First-principles data

YInBi (I4/mmm)
functional: r2SCAN+rVV10
field gradient Vzz (Y): -0.23 ×10²¹ V/m²
field gradient's asymmetry (Y): 0.00
field gradient Vzz (In): -21.0 ×10²¹ V/m²
field gradient's asymmetry (In): 0.44
quadrupole coupling size (In): 393 MHz
highest NQR line (In): 64.4 MHz

SrHfGeO5 (C2/c)
functional: DFT (r2SCAN)
rms displacement at 298 K (Sr, a): 0.113 Å
rms displacement at 298 K (Sr, b): 0.070 Å
rms displacement at 298 K (Sr, c): 0.165 Å
rms displacement at 298 K (Hf, a): 0.067 Å
rms displacement at 298 K (Hf, b): 0.067 Å
rms displacement at 298 K (Hf, c): 0.062 Å

Na2CdIrF8 (Cmmm)
functional: DFT (r2SCAN)
field gradient Vzz (Na): -0.55 ×10²¹ V/m²
field gradient's asymmetry (Na): 0.76
quadrupole coupling size (Na): 1.37 MHz
highest NQR line (Na): 0.749 MHz
field gradient Vzz (Cd): -22.5 ×10²¹ V/m²
field gradient's asymmetry (Cd): 0.64

CClN (#107), at 4.5 GPa
functional: vdW-DF3-opt1
volume: 17.0 Å³/atom
observed: CClN (Pmmn) at ambient pressure: volume 21.63 Å³/atom (diffraction)

PdNi<sub>2</sub>Sc<sub>5</sub> (#140)
functional: DFT (r2SCAN)
mean Bader charge (Sc): 1.35 e
mean Bader charge (Ni): -2.03 e
mean Bader charge (Pd): -2.58 e

ScAgCaS<sub>3</sub> (#11)
functional: DFT (r2SCAN)
shear modulus: 29.6 GPa
Young's modulus: 76.4 GPa
Poisson ratio: 0.29
density: 3.90 g/cm³
hydrostatic bulk modulus: 59.6 GPa
universal anisotropy index: 0.88

PuAgF₆ (P3̄1c, No. 163)
functional: DFT (r2SCAN)
formation energy: -2.88 eV/atom

CrAlGd<sub>3</sub>S<sub>7</sub> (#1)
functional: r2SCAN shifted to the HSE06 gap
refractive index at 589 nm (at 29° from c): 2.61
refractive index at 589 nm (at 12° from b): 2.66
refractive index at 589 nm (at 19° from a): 3.00